When Ge₃Mg₂S₃Se₂ (R-3m) is calculated with PET-MAD-S 1.6 (machine-learned potential) (remark: without LO-TO splitting), the highest zone-center phonon is 321 cm⁻¹.

We ran PET-MAD-S 1.6 (machine-learned potential) on ScHfZr2N (P4/mmm) (remark: without LO-TO splitting) and found that its highest zone-center phonon is 533 cm⁻¹.

When AlKO₁₂P₄ (C2/m) is calculated with DFT (r2SCAN) (remark: without LO-TO splitting), the highest zone-center phonon is 1330 cm⁻¹.

We ran DFT (PBEsol) on CsK3Au2Sb2 (Pm) (on the lattice of CsK3Au2As2) (remark: without LO-TO splitting) and found that its highest zone-center phonon is 198 cm⁻¹.

When LuS₄Ta (P2/m) is calculated with rVV10 (remark: without LO-TO splitting), the highest zone-center phonon is 340 cm⁻¹.

We ran DFT (PBEsol) on 3C-carborundum (F-43m) (under +1.5% shear between [110] and [001]) (remark: without LO-TO splitting) and found that its highest zone-center phonon is 795 cm⁻¹. Experiment gives unstrained SiC (3C (zinc blende), F-43m) a highest zone-centre phonon of 797.5 cm⁻¹ (292 K, FTIR reflectance).

We ran DFT (r2SCAN) on lanthanum ditelluride (LaTe₂) (C2/m) (under uniaxial strain of +0.75% in the [100] direction) (remark: without LO-TO splitting) and found that its highest zone-center phonon is 152 cm⁻¹.

We ran hybrid DFT (HSE06) on germanium diphosphide (GeP₂) (Pa-3) (under 8 GPa) (remark: without LO-TO splitting) and found that its highest zone-center phonon is 522 cm⁻¹.